Computed values

When cubic GaAgPtRu (F-43m, no. 216) is calculated with DFT-PBEsol, the mean atomic volume is 15 Å³ per atom.
When cubic ordered Cs0.5K0.5Br (Fm-3m, no. 225) is calculated with r²SCAN+rVV10, the mean atomic volume is 35 Å³ per atom.
When tetragonal K2HF (P4/mmm, no. 123) is calculated with r²SCAN+rVV10, the mean atomic volume is 20 Å³ per atom.
We ran DFT (LDA) on cubic Sr (Fm-3m, no. 225) and found that its mean atomic volume is 48 Å³ per atom. In the lab, Sr (Fm-3m) shows a volume of 56.32 Å³/atom (diffraction).
We ran DFT-PBEsol on rhombohedral MgCaGe2O6 (R-3, no. 148) and found that its mean atomic volume is 12 Å³ per atom.
We ran SevenNet-l3i5 (machine-learned potential) on cubic Ag (Fm-3m, no. 225) (biaxially strained by -0.75% in the (001) plane) and found that its mean atomic volume is 18 Å³ per atom. As measured, unstrained Ag (Fm-3m) has a volume of 17.06 Å³/atom (diffraction).
When orthorhombic Au2AgRbTe2 (Cmme, no. 67) is calculated with r²SCAN+rVV10, the mean atomic volume is 30 Å³ per atom.
We ran DFT-PBEsol on cubic PbF2 and found that its mean atomic volume is 17 Å³ per atom. Experimentally, it has a volume of 18.02 Å³/atom (diffraction).